DFT results

| Compound | Space group | Case | measured | Functional | Remark | Result |
|---|---|---|---|---|---|---|
| barium iron aluminum oxide (Ba₂FeAl₃O₈) | P3 | - | - | r²SCAN+U | the magnetic order is undecided | magnetic moment 0.4 μB per atom |
| In₂Sb₂S₃Te₃ | Cm | 2D sheet, number of layers: 2 | - | PBE+D3(BJ) | - | cleavage energy 0.4 J/m² |
| ordered LiSe₀.₅S₀.₅ | P6₃mc | - | - | r²SCAN+rVV10 | - | energy of mixing from LiS and LiSe in the P63/mmc structure 14.60 meV/atom |
| TiGa2Al | I4/mmm | - | - | DFT-r2SCAN | - | magnetic moment 0.0 μB per atom |
| V2O5 | Pna21 | - | V2O5 (Pmmn): volume = 12.91 Å³/atom (diffraction) | DFT-r2SCAN | - | volume 15 Å³ per atom |
| PbGeBr2Cl2 | P1 | - | - | r²SCAN+rVV10 | without LO-TO splitting | highest zone-center phonon 251 cm⁻¹ |
| BiThPo | Pnma | - | - | r²SCAN+rVV10 | - | volume 33 Å³ per atom |
| rhodium oxide (RhO₂) | P4₂/mnm | - | - | r²SCAN, for the best-conducting or the mean polarisation | above a zero of ε1 at 0.95 eV that is too damped to count | energy of the lowest plasmon for the best-conducting or the mean polarisation 10.09 eV |
| Cu | Fm-3m | -2.4% biaxial strain in the (001) plane | unstrained Cu (Fm-3m): plasma energy = 8.8 eV (Drude fit to optical data), plasma energy = 9 eV (approximate, Drude plasma energy) | DFT-PBEsol | - | density of states within about 0.2 eV of the Fermi level 0.296 states/eV per atom; mean Fermi velocity 10.90 10⁵ m/s; Drude plasma energy (mean over directions) 9.140 eV; Drude plasma energy (in the basal plane) 9.121 eV; Drude plasma energy (along c) 9.178 eV; resistivity times mean free path, ρλ (mean over directions) 6.440 10⁻¹⁶ Ω m² |
| half-Heusler CoTiSb | - | under biaxial strain of +1.2% in the (001) plane | - | DFT-PBEsol | doubtful | electron effective mass 2.17 electron masses |
| high-pressure rhombohedral KO₃Cl | - | - | KO3Cl (P21/m): volume = 17.05 Å³/atom (diffraction) | revPBE | doubtful: it relaxed to a cell whose proportions differ from the given one's by over 8% | volume 20 Å³ per atom |
| ZrTe | P-6m2 | - | - | DFT-PBE | - | lowest optical phonon at the zone centre (negative if imaginary) 195.1 cm⁻¹ |
| rock-salt HfN(0 0 1) surface | Fm3̄m | 20.4 Å thin film | - | DFT-r2SCAN | - | density of states within about 0.2 eV of the Fermi level 0.290 states/eV per atom |
| SnSiO4 | I-4 | - | - | DFT-PBEsol | - | bulk modulus 20 GPa |
| silver barium fluoride (AgBaF₅) | P1̄ | - | - | DFT-r2SCAN | - | volume 18 Å³ per atom |
| wurtzite ZnTe | - | - | ZnTe (cubic, F-43m): density = 5.67 g/cm³ (single crystal) | DFT (LDA) | - | density 5.95 g/cm³ |
| TaCoNiAl intermetallic | P4mm | - | - | DFT-r2SCAN | - | elastic Debye temperature 437.5 K |
| Li₂AlZn intermetallic | F4̄3m | m/n superlattice, m = 1, n = 1 | - | DFT-PBEsol | - | density 3.044 g/cm³; mean distance to the nearest neighbour 2.660 Å; lattice constant a 6.143 Å; mean distance from Al to its 8 nearest neighbours 2.660 Å; mean distance from Zn to its 8 nearest neighbours 2.660 Å |
| technetium phosphide (TcP₃) | Pnma | - | - | DFT-HSE06 | - | calculated least direct gap 0.94 eV |
| Mn₄P₂Se | R3m | - | - | r²SCAN+rVV10 | - | largest atomic moment 4.12 μB; magnetisation 0.00 T; size of the spin polarisation at Fermi level 75 %; lead of parallel spins over the best other order -230 meV per magnetic atom |
| ordered Mg₀.₅Hg₀.₅S | P4̄m2 | - | - | PBE0 | - | calculated smallest direct gap 2.852 eV |
| antifluorite Rb₂Te | - | -3% strain applied along the [001] axis | - | DFT-PBEsol | - | longitudinal speed of sound in a polycrystal 2.506 km/s; transverse speed of sound in a polycrystal 1.302 km/s; elastic Debye temperature 118.3 K |
| thallium lead fluoride (TlPb₂F₅) | I4/mcm | - | - | DFT-HSE06 | - | calculated band gap 5.3 eV |
| ZnNi2TeO6 | R3 | - | - | DFT-r2SCAN | - | largest atomic moment 1.64 μB; magnetisation 0.00 T; lead of parallel spins over the best other order -8 meV per magnetic atom |
| SbAsTe2Se | R3m | - | - | r²SCAN+D4 | - | density 6.07 g/cm³; energy above competing phases 14 meV/atom |
| rubidium lutetium fluoride (RbLuF₄) | R3̄m | - | - | DFT-HSE06 | - | calculated least direct gap 8.95 eV |
| alpha-HgI₂ | - | - | density = 6.364 g/cm³ (tetragonal, X-ray density), cohesive energy = 1.31 eV per atom (heats of formation) | r²SCAN+rVV10 | - | density 6.25 g/cm³; cohesive energy 1.54 eV/atom |
| ordered Mg₀.₇₅Zn₀.₂₅O | Pm3̄m | - | - | DFT-r2SCAN | - | static dielectric constant 12 |
| ordered AlP₀.₅As₀.₅ | P3m1 | under biaxial strain of +1.2% in the (0001) plane | - | DFT-PBEsol | - | transverse speed of sound in a polycrystal 3.683 km/s; elastic Debye temperature 435.1 K |
| rubidium tungsten chloride (RbWCl₆) | R3̄ | - | - | r²SCAN+rVV10 | - | largest atomic moment 0.58 μB; magnetisation 0.00 T; lead of parallel spins over the best other order -1 meV per magnetic atom |
| Mn3O4(OH)2 | Cm | - | - | r²SCAN+U | - | density 4.55 g/cm³; energy above competing phases 6 meV/atom |
| C15 Ir₂Sc | Fd3̄m | - | formation enthalpy = -198.9 kJ/mol, or -0.6872 eV/atom (powder, direct synthesis calorimetry) | DFT-r2SCAN | - | formation energy -0.8 eV per atom |